DFT results

When 1T-HfSe2 (P-3m1) is calculated with evGW@r2SCAN, the calculated smallest direct gap is 2.710 eV. As measured, it has a smallest direct gap of 2.02 eV (1T, reflectivity).
When CuCoMn4S8 (F-43m) is calculated with DFT-r2SCAN, the magnetisation is 0.58 T and the spin polarisation at Fermi level is 100 %.
When C4H13NO6P2Zn (P-1) is calculated with r2SCAN+rVV10, the electron effective mass is 1.10 m_e.
When a Cu(111) [Fm-3m]/PbSe(111) [Fm-3m] junction is calculated with r2SCAN+rVV10, the shortest distance across is 2.71 Å.
When Sr6Mg23In (Fm-3m) is calculated with DFT-r2SCAN, the magnetic moment is 0.05 μB/atom.
We ran r2SCAN+rVV10 on C4H7O3N (Pc) and found that its energy above hull is 105 meV/atom, its cohesive energy is 4.63 eV/atom and its density is 1.45 g/cm³.
We ran DFT-r2SCAN on Zr6GaSb2 (P-62m) and found that its nearest neighbours (Zr–Ga) is 2.71 Å and its nearest neighbours (Zr–Sb) is 2.94 Å.
We ran MACE-MPA-0 (machine-learned potential) on Pt5Zn3 (R-3m) and found that its volume is 15.0 Å³/atom.
When Zr2TaPt (P4/mmm) is calculated with DFT-r2SCAN, the colour CIELAB (L*) is 83, the colour CIELAB (a*) is -2, the colour CIELAB (b*) is 6 and the colour CIELAB (C*) is 6.
When AuSiAs (Cc) is calculated with r2SCAN+rVV10, the magnetic moment is 0.00 μB/atom.
We ran DFT-r2SCAN on Zr2IrAs (P2_1/m) and found that its mean Bader charge (Zr) is 1.68 e, its mean Bader charge (Ir) is -2.06 e and its mean Bader charge (As) is -1.30 e.
When Ca2Pb3O8 (R-3m) is calculated with G0W0 with the Bethe-Salpeter equation (from r2SCAN), the energy of the lowest direct exciton by G0W0 and the Bethe-Salpeter equation is 2.33 eV and the calculated binding energy of the exciton that the optical gap counts is 0.28 eV.
When FeCo7 (Pmmm) is calculated with DFT-r2SCAN, the shear modulus is 86.7 GPa, the Young's modulus is 228 GPa, the Poisson ratio is 0.32, the density is 8.88 g/cm³, the hydrostatic bulk modulus is 207 GPa and the universal anisotropy index is 2.8.
We ran DFT-r2SCAN on Rh2ZnIn (P4/mmm) (+2% biaxial strain in the (110) plane, other dimensions held) (remark: without LO-TO splitting) and found that its highest zone-center phonon is 193 cm-1.
When LiNbO3-type MnTiO3 (300 K) is calculated with r2SCAN+U, the frequency below which heat is carried (50%) is 81 cm-1 and the frequency below which heat is carried (90%) is 228 cm-1.
When Ti4C3 (C2/m) is calculated with r2SCAN, from the Fermi surface, the mean plasma frequency is 3.18 eV.
When KBeP3O9 (P2_12_12_1) is calculated with DFT-r2SCAN, the rms displacement along one axis at 0 K (K) is 0.067 Å, the rms displacement along one axis at 0 K (Be) is 0.061 Å, the rms displacement along one axis at 0 K (P) is 0.043 Å and the rms displacement along one axis at 0 K (O) is 0.062 Å.
We ran DFT-r2SCAN on SiGe(100) contacted by Mo3S4 and found that its interface energy is 0.77 J/m².
We ran DFT-r2SCAN on weberite-type Ag2ZnAlF7 and found that its density is 5.28 g/cm³.
We ran r2SCAN+rVV10 on double perovskite Cs2KTbCl6 and found that its electron effective mass is 1.40 m_e.
When HoVO4 (I41/amd) is calculated with DFT-PBEsol, the largest spin moment on one atom is 3.873 μB.
When Se substituting for As (Se_As) in ZnAs2 (P4_32_12) (on the 8b lattice site at 0.0, 0.98, 0.87) is calculated with DFT-HSE06, the transition level above valence band (+1/0) is 1.37 eV, the transition level below conduction band (+1/0) is 0.36 eV, the transition level above valence band (0/-1) is 1.37 eV and the transition level below conduction band (0/-1) is 0.36 eV.
When LuPt2Cu3 (R3m) is calculated with r2SCAN+rVV10, the density is 14.30 g/cm³, the energy above competing phases is 39 meV/atom, the cohesive energy is 5.45 eV/atom and the states at Fermi level is 0.30 per eV per atom.
We ran r2SCAN+U+rVV10 on TlCrBrCl2 (P4/mmm) and found that its nearest neighbours (Cr–Cl) is 2.44 Å, its nearest neighbours (Cr–Br) is 2.64 Å and its nearest neighbours (Tl–Br) is 3.46 Å.